With first-order quasi-harmonic phonons in HSE06 (with r2SCAN's k-mesh correction), we obtain for zirconium(IV) silicate (I41/amd) a HSE06 volume at room temperature including vibrational effects of 10.97 Å³/atom, a fraction of the positive contribution to thermal expansion canceled by modes with negative Grüneisen parameters at room temperature (HSE06) of 14 %, a HSE06 axial thermal expansivity along a at room temperature of 2.3 ppm/K, a HSE06 linear thermal expansivity parallel to b at room temperature of 2.3 ppm/K, a thermal expansion coefficient along the c axis at room temperature (HSE06) of 4.1 ppm/K and a lowest principal CTE at room temperature (HSE06) of 2.3 ppm/K. Experiment gives it a volume of 10.91 Å³/atom (diffraction), a linear thermal expansion coefficient of 3.7 10⁻⁶/K (zircon, single crystal, in the basal plane) and a linear thermal expansion coefficient of 4.43 10⁻⁶/K (zircon, along c, 313 K).